Simulation summary

## RbICl2 (R-3m)
HSE results
theoretical band gap Eg: 3.34 eV

## AlCrV2O6 (R3)
r²SCAN+U results
minimum aluminum–oxygen bond distance d_min: 1.86 Å
minimum chromium–oxygen bond distance d_min: 1.96 Å
minimum vanadium–oxygen bond distance d_min: 1.97 Å

## Sc2InSe4 (Cmcm)
r²SCAN results
G: 29.2 GPa
Young's modulus (Y): 75.0 GPa
Poisson ratio: 0.29
density: 5.19 g cm⁻³
modulus of hydrostatic compression: 58.3 GPa
elastic anisotropy (universal index): 0.87

## SrRhPt2Ga4 (R-3m)
r²SCAN results
G: 33.3 GPa
Young's modulus (Y): 88.9 GPa
Poisson ratio: 0.34
density: 9.73 g cm⁻³
modulus of hydrostatic compression: 84.2 GPa
elastic anisotropy (universal index): 4.5

## CH4N3Rb (Pnma)
GW (G0W0@r²SCAN) results
theoretical smallest direct band-gap energy Eg,dir: 6.62 eV
Z factor at the valence band edge: 0.79
quasiparticle weight at the conduction band minimum: 0.85
theoretical Eg^SOC: 6.62 eV
theoretical minimum direct band gap with spin-orbit coupling: 6.62 eV

## RaAc2PtO5 (P4/mbm)
r²SCAN results
distance to the convex hull: 0.0 meV per atom
energy of cohesion: 5.98 eV/atom
density: 10.25 g cm⁻³
spin-orbit-corrected formation energy per atom: -2.816 eV/atom

## Li2Mn(CO3)(SO4) (P21/m)
HSE results
theoretical smallest direct band-gap energy Eg,dir: 5.84 eV

## Mg3V2O8 (R-3m)
HSE results
high-frequency relative permittivity: 3.36
refractive index: 1.83
birefringence Δn: 0.027
reflectivity below the band gap: 0.087
electronic polarizability: 15.0 Å³ per formula unit

## Sc4P3S (Pm-3m)
r²SCAN results
mean Sc Bader volume: 10.5 Å^3
mean P Bader volume: 27.0 Å^3
mean S Bader volume: 24.7 Å^3

## β-In0.25Ga1.75O3–β-Al0.75In0.5Ga0.75O3 heterointerface, strained to β-In0.25Ga1.75O3 (−201)
a dielectric-dependent hybrid+SOC results
CBO (β-Al0.75In0.5Ga0.75O3 − β-In0.25Ga1.75O3): 0.314 eV
theoretical Eg(β-In0.25Ga1.75O3): 4.76 eV
theoretical Eg(β-Al0.75In0.5Ga0.75O3): 4.96 eV

## B2NP (P-4m2), (110) biaxial strain, ε = +3%
mBEEF results
atomic volume: 8.9 Å³ per atom

## layered perovskite Sr2RuO4
LAK results
ΔHf: -2.39 eV/atom

## Co2Ni3Rh (C2/m)
r²SCAN results
Co–Co nearest-neighbor distance: 2.43 Å
Ni–Ni nearest-neighbor distance: 2.43 Å
minimum cobalt–nickel bond distance d_min: 2.44 Å
minimum cobalt–rhodium bond distance d_min: 2.52 Å

## HgMoO4 (I41/a), (1 2 3) surface plane
r²SCAN results
surface formation energy: 0.39 J/m^2

## Hf3Co4Ge4 (Immm)
GGA-PBEsol results
atomic volume: 14.4 Å³ per atom

## SrSnB2S6 (R-3)
HSE results
high-frequency relative permittivity: 5.39
refractive index: 2.32
birefringence Δn: 0.496
reflectivity below the band gap: 0.158
electronic polarizability: 32.1 Å³ per formula unit

## Mg2FeOsO6 (R3), (01-15) surface plane
r²SCAN+U results
remark: may be polar
surface formation energy: 1.54 J/m^2

## VCu7 (Fm-3m)
r²SCAN+rVV10 results
ΔHf: 0.11 eV/atom

## cotunnite-type PbBr2 (Pnma), at 6 GPa
LDA results
theoretical band gap Eg: 2.75 eV
measured: PbBr2 (Pnma) at ambient pressure: band gap = 4.1 eV (8 K, two-photon excitation spectroscopy)

## CuAuF4 (P-1), T = 300 K
r²SCAN results
cubic force at classical thermal amplitudes (% of harmonic): 23
percentage share of four-phonon interactions in the scattering of heat-conducting phonons: 17
coherences' conductivity κC as a percentage of total lattice thermal conductivity: 20

## HfTiSnS6 (Cm)
r²SCAN+rVV10 results
orientationally averaged effective hole mass (harmonic average): 0.889 m₀

## C14H15NO4 (P-1)
r²SCAN+rVV10 shifted to the HSE06 gap results
refractive index extrapolated to infinite wavelength: 1.79
high-frequency relative permittivity: 3.19
real part of the complex refractive index at 589 nm: 1.86
optical anisotropy Δn in the long-wavelength limit: 0.381
Δn at 589 nm: 0.487
Abbe coefficient: 11

## Fe6Ga2Al (C2/m), (1 1 -2) surface plane, slab: large
r²SCAN results
DFT-r2SCAN adsorption energy of atomic oxygen: -1.449 eV

## Bi3SbTe6 (R-3m)
HSE06 with spin-orbit coupling results
theoretical band gap Eg: 0.08 eV

## Tl3HfS2 (R3m)
r²SCAN+rVV10, for the best-conducting or the mean polarisation results
remark: above a zero of ε1 at 2.63 eV that is too damped to count
first plasmon energy Ep (best-conducting or mean polarisation): 11.62 eV

## La2Pt4CuSb3 (P-4m2)
r²SCAN results
density: 11.4 g cm⁻³

## BaIrF6 (R-3), (14-50) surface plane, top layer F (out of BaIrF2), then a half layer of F, a half layer of F, BaIrF (out of BaIrF2) and 2 F
r²SCAN results
sphere-integrated magnetisation of the outermost iridium atoms: 0.54 μ_B

## a-SiO (atomic ratio Si:O = 33.3:66.7), Re_Si defect, site average, EF = 0 at the VBM, chemical potentials from hcp Re and elemental Si
r²SCAN results
remark: the same calculation in HSE06 failed its lab check; a learned potential made the glass
defect formation energy (q = +2): 4.01 eV
defect formation energy (q = +1): 4.53 eV
defect formation energy (q = 0): 7.33 eV
defect formation energy (q = -1): 11.94 eV

## ordered Cs1.5Rb0.5KAs (P3m1)
HSEsol results
theoretical lowest direct bandgap: 0.654 eV

## SiSeS (Ima2), T = 300 K
r²SCAN+rVV10 results
κL ∥ a (within one 100 nm grain): 9.5 W/m·K
lattice thermal conductivity κL of an individual 100 nm crystallite along the b axis: 0.49 W/m·K
c-axis lattice thermal conductivity of a single 100 nm grain: 0.56 W/m·K

## ordered Mg0.4Cd0.4Hg0.2Te (Imm2), +1.6% biaxial strain parallel to (100), zero out-of-plane strain
GGA-PBEsol results
lowest Γ-point phonon frequency excluding acoustic modes (imaginary reported as negative): 24.14 cm⁻¹

## Ba4Pd3In (Pmm2)
r²SCAN results
orbital-resolved DOS at EF for Ba 5d (eV⁻¹ per Ba atom): 0.55
orbital-resolved DOS at EF for Pd 4d (eV⁻¹ per Pd atom): 0.12
orbital-resolved DOS at EF for In 5s (eV⁻¹ per In atom): 0.027
orbital-resolved DOS at EF for In 5p (eV⁻¹ per In atom): 1.07